r2SCAN run on orthorhombic Hf6VIr5 (space group Cmmm, No. 65) finished: hull distance = 73 meV per atom, atomisation energy per atom = 7.39 eV per atom, Fermi-level density of states = 0.58 per eV per atom, γ_band = 16.4 mJ/(mol K²), mass density = 16.7 g/cm³, ΔHf (incl. SOC) = -0.856 eV per atom
r2SCAN run on orthorhombic Sc6GaP2 (space group Immm, No. 71) finished: hull distance = 59 meV per atom, atomisation energy per atom = 4.67 eV per atom, Fermi-level density of states = 0.63 per eV per atom, γ_band = 13.32 mJ/(mol K²), mass density = 3.74 g/cm³
PBEsol+DMFT run on CaTiH5 (space group Imma) finished: coefficient of the T-linear term in the electronic heat capacity = 10.577 mJ/(mol K²)
r2SCAN run on MgMoO4 (space group Cmcm) finished: vibrational entropy S_vib at T = 50 K = 6.0 J/(mol K), vibrational entropy S_vib at T = 100 K = 25.2 J/(mol K), vibrational entropy S_vib at T = 200 K = 70.8 J/(mol K), vibrational entropy S_vib at T = 298 K = 109.8 J/(mol K), vibrational entropy S_vib at T = 600 K = 196.2 J/(mol K), vibrational entropy S_vib at T = 1000 K = 268.2 J/(mol K) [measured: MgMoO4 (C2/m): standard entropy 118.8 J/(mol K) (298 K)]
r2SCAN run on La2PtSi3 (space group Fmmm) finished: hull distance = 0.0 meV per atom, atomisation energy per atom = 5.69 eV per atom, Fermi-level density of states = 0.62 per eV per atom, γ_band = 8.70 mJ/(mol K²), mass density = 7.00 g/cm³, ΔHf (incl. SOC) = -1.094 eV per atom
r2SCAN run on orthorhombic CaPd5Au7 (space group Imm2, No. 44) finished: hull distance = 44 meV per atom, atomisation energy per atom = 3.83 eV per atom, Fermi-level density of states = 0.42 per eV per atom, γ_band = 12.7 mJ/(mol K²), mass density = 13.94 g/cm³, ΔHf (incl. SOC) = -0.251 eV per atom
Eliashberg theory (on r2SCAN's linear response, with PBEsol's spin-orbit correction) run on cubic PdBi2 (space group Fm-3m, No. 225), spin-orbit: if heavy finished: electron-phonon coupling strength = 0.43, ω_log (r2SCAN, with any SOC correction) = 8.0 meV, Sommerfeld coefficient γ (r2SCAN, SOC-corrected where applicable) = 3.96 mJ/(mol K²), clean-limit London penetration depth (r2SCAN, with any spin-orbit correction) = 53 nm, λ⟨ω²⟩ (r2SCAN, with any SOC correction) = 38 meV² [measured: PdBi2 (I4/mmm): Sommerfeld coefficient 7.38 mJ/(mol K²) (at a low temperature, by relaxation calorimetry, on a single crystal); PdBi2 (alpha, monoclinic centrosymmetric, C2/m): electron–phonon coupling constant 0.54 (single crystal, by McMillan's formula, heat capacity with McMillan analysis)]
r2SCAN run on HfIrAl (space group Pnma) finished: hull distance = 0.0 meV per atom, atomisation energy per atom = 6.71 eV per atom, Fermi-level density of states = 0.44 per eV per atom, γ_band = 3.12 mJ/(mol K²), mass density = 12.93 g/cm³, ΔHf (incl. SOC) = -1.019 eV per atom